## Hg₂GeTe₄ (I4̄, #82)
evGW0 from r²SCAN results
minimum vertical QP gap in eigenvalue-only self-consistent GW with fixed W (evGW0): 0.90 eV
experiment: band gap = 0.4 eV (polycrystal, Goldsmid-Sharp estimate from the measured Seebeck maximum)

## BaAgTeF (P4/nmm, #129)
r²SCAN results
E_f: -2.2 eV/atom

## MgTe (R3m)
r²SCAN+rVV10 results
remark: without LO-TO splitting
highest Γ-point phonon frequency: 277 cm⁻¹

## Ba2PtAu2 (C2/m)
r²SCAN results
imaginary part of the interband dielectric function at 0.5 eV: 20
imaginary part of the interband dielectric function at 0.75 eV: 18
imaginary part of the interband dielectric function at 1 eV: 17
imaginary part of the interband dielectric function at 1.25 eV: 13
imaginary part of the interband dielectric function at 1.5 eV: 12
imaginary part of the interband dielectric function at 2 eV: 11

## C₂₂H₃₀MnN₁₂O₈ (P1̄, #2)
r²SCAN+SOC results
magnetization due to electron spin: 0.09 T

## AlVW₂O₈ (P2/c, #13), (111) face, top layer 2 O, then 2 O and 2 O, from the bulk band edges
r²SCAN+U results
VBM depth below vacuum: 5.4 eV

## WB₂ (R3̄m, #166)
PBEsol results
lowest ω_opt(Γ) (< 0 if imaginary): 139.5 cm⁻¹

## FeZrI₆ (P3̄1m, #162)
r²SCAN+U+rVV10 shifted to the HSE06 gap results
computed blueshift of the absorption onset from the bandgap: 0.27 eV
direct optical absorption onset E_onset at 10 μm⁻¹: 2.96 eV
direct contribution to the absorption coefficient at 589 nm: 0.00 per μm
ideal solar cell efficiency for a 0.5 μm thick absorber with direct absorption only: 6.3 %

## erbium pyrogermanate (Er₂Ge₂O₇), Oᵢ
HSE06 results
remark: further charges may be stable; 4f levels left out
(2+/+) level relative to the valence band maximum: 0.38 eV
(2+/+) level's depth below the conduction band minimum: 5.40 eV
(+/0) level relative to the valence band maximum: 0.89 eV
(+/0) level's depth below the conduction band minimum: 4.88 eV
(0/2-) level relative to the valence band maximum: 2.76 eV
(0/2-) level's depth below the conduction band minimum: 3.01 eV

## PdGaSn (P4mm), at 4 GPa
vdW-DF-cx results
DOS near EF (about ±0.2 eV): 0.442 states/eV per atom

## CdZn₂SeTe₂ (Imm2, #44)
r²SCAN results
remark: without LO-TO splitting
highest Γ-point phonon frequency: 207 cm⁻¹

## BaTeO₃ (Pnma, #62)
r²SCAN results
volume: 19 A^3/atom
experiment: volume = 18.65 Å³/atom (diffraction)